DFT results

According to PBEsol, trigonal CHfNW (No. 156) (on the lattice of NbWCN) has a density of states within about 0.2 eV of the Fermi level of 0.337 states/eV per atom, a mean Fermi velocity of 3.830 10⁵ m/s, a Drude plasma energy (mean over directions) of 3.733 eV, a Drude plasma energy (in the basal plane) of 4.478 eV, a resistivity times mean free path, ρλ (mean over directions) of 15.41 10⁻¹⁶ Ω m² and a resistivity times mean free path, ρλ (in the basal plane) of 10.74 10⁻¹⁶ Ω m².

According to r²SCAN+rVV10, monoclinic strontium lead tin selenide Sr6PbSn2Se9 (No. 8) has a formation energy of -1.75 eV/atom.

According to HSE06, tetragonal barium lead titanium oxide BaPbTi2O6 (No. 99) has a computed least direct gap of 3.65 eV.

At the r²SCAN+rVV10 level, Cs2RbCaCl5 (Pmc21) shows a magnetic moment of 0.00 μB/atom.

At the HSE06 level, monoclinic AlLi3O5Si (No. 4) shows a computed least direct gap of 6.90 eV.

According to PBE, cubic potassium platinum telluride K6PtTe2 (No. 225) has a computed least direct gap of 1.23 eV.

At the PBEsol level, zinc blende indium phosphide (-1% biaxial strain in the (111) plane) shows a lowest optical phonon at the zone centre (negative if imaginary) of 299.1 cm⁻¹, a mean lattice thermal conductivity at 300 K of 62.55 W/(m K), a lattice thermal conductivity across the c axis at 300 K of 61.58 W/(m K), a lattice thermal conductivity along the c axis at 300 K of 64.50 W/(m K) and a mean lattice thermal conductivity at 300 K with a single isotope of each element of 63.25 W/(m K). Measurements on InP (zincblende, F-43m) find a thermal conductivity of 0.67 W/(cm K) (300 K, n-type, 7e15 to 2e17 cm-3, macrocrystalline). Measurements on unstrained InP (zincblende, F-43m) find a thermal conductivity of 0.7 W/(cm K) (300 K).

According to optB86b-vdW, orthorhombic C2InN3 (No. 40) has a magnetic moment of 0.00 μB/atom.

At the r²SCAN level, cubic sodium (Na) (No. 229) shows a resistivity at 300 K of 3.0 μΩ cm. Experiment gives Na (Im-3m) a resistivity of 4.2 μΩ cm (273 K, printed as conductivity).

According to r²SCAN, tetragonal cesium lead fluoride Cs2PbF4 (No. 139) has an electronic permittivity by r2SCAN of 2.54.

According to r²SCAN, tetragonal Ti6Ru5Cu4 intermetallic (No. 139) has a spin polarisation of the current, negative for the minority spin of 0.0 %, a lowest plasma frequency of any direction of 1.71 eV, a highest plasma frequency of any direction of 3.96 eV, a resistivity times mean free path of 18.9 10⁻¹⁶ Ω m², a resistivity times mean free path, along the best axis of 13.8 10⁻¹⁶ Ω m² and a resistivity times mean free path, along the worst axis of 72.0 10⁻¹⁶ Ω m².

At the r²SCAN+U level, orthorhombic cesium rubidium cobalt oxide CsRbCoO3 (No. 40) shows a volume of 21.1 Å³/atom.

At the r²SCAN level, trigonal actinium bismuth oxide Ac3BiO6 (No. 156) shows a density of 9.28 g/cm³, an energy above competing phases of 40 meV/atom and a cohesive energy of 5.97 eV/atom.

At the r²SCAN+rVV10 level, tetragonal IN3Rb2 (No. 127) shows a formation energy of -0.74 eV/atom.

At the a calculation of effective masses (r²SCAN on HSE06's structure, without spin-orbit coupling) level, chalcopyrite magnesium silicon arsenide shows a hole mass in the lightest direction of 0.27 mₑ, a hole mass in the heaviest direction of 0.56 mₑ, a holes' distance to the next band at their edge of 0.28 eV, an electrons' least distance to the next band, among the states near their edge of 0.65 eV, a holes' least distance to the next band, among the states near their edge of 0.20 eV and a mean mass of the heavier carrier in r2SCAN of 0.42 mₑ.

At the r²SCAN+D4 level, monoclinic lutetium hydroxide (Lu(OH)3) (No. 6) shows an exfoliation energy of 47.0 meV/Å².

According to SevenNet-l3i5 (machine-learned potential), orthorhombic zinc orthostannate (Zn2SnO4) (No. 55) has a formation energy of -1.49 eV/atom.

According to r²SCAN, hexagonal dinickel phosphide (Ni2P) (No. 189) has a volume of 10.9 Å³/atom. Experiment gives Ni2P (P-62m) a volume of 11.17 Å³/atom (diffraction).

According to PBEsol+DMFT at 600 K with a fixed double counting, hexagonal niobium manganese silicide Nb2Mn3Si (No. 194) (double counting: fixed, kelvin: 600) has a magnetic ions' share of the states at the poorer edge of the gap by DMFT, taken as 0 if there is no gap or a wide band sets it of 0.0 %.

According to VASP (PBEsol), Li-doped SnS (10^18.7 cm⁻³) grown at 300 °C with an anion share of 0.9 has a log10 of the holes per cm³ of 18.89, an acceptor level of 0.00139 eV, a log10 of the solubility per cm³ of 19.68 and a supersaturation of -0.211 eV.

According to optB86b-vdW, tetragonal Li2N2Si (No. 139) has a volume of 13.8 Å³/atom.

According to r²SCAN, CaRhSi2P (I4mm) has a formation energy of -0.76 eV/atom.

According to r²SCAN linear response, Ba2FeAuO6 (Fm-3m) (transition: Néel) has a Curie-Weiss temperature by linear response of -479 K, a magnon bandwidth by linear response of 50 meV and a magnon speed by linear response of 35.3 km/s.

According to PBE, rhombohedral B7H3O9 (No. 146) has a volume of 26.6 Å³/atom.